Computed values

r2SCAN run on Ac2O6Pu (Pnnm) finished: V/N = 20 Å3/atom
BLYP run on Rh2Ti (Cmmm), biaxial ε_∥ = +1%, (001) plane finished: V/N = 15 Å3/atom
HSE03 run on Se (Pm-3m) finished: V/N = 22 Å3/atom; vs experiment: Se (P21/c): volume 30.13 Å³/atom (diffraction)
r2SCAN run on Cu6TaVS8 (P-4m2) finished: V/N = 20 Å3/atom